r2SCAN+U predicts that Fe3 O10 P2 (P21/c) has a vibrational Helmholtz free energy at 50 K of 85 meV per atom, a vibrational Helmholtz free energy at 100 K of 84 meV per atom, a vibrational Helmholtz free energy at 200 K of 77 meV per atom, a vibrational Helmholtz free energy at 298 K of 63 meV per atom, a vibrational Helmholtz free energy at 600 K of -11 meV per atom and a vibrational Helmholtz free energy at 1000 K of -163 meV per atom. B3LYP gives Ba3 Cl1 In1 S4 (I4/mcm) a mean atomic volume of 29.9 A^3/atom. Experimentally, it has a volume of 27.93 Å³/atom (296 K, diffraction).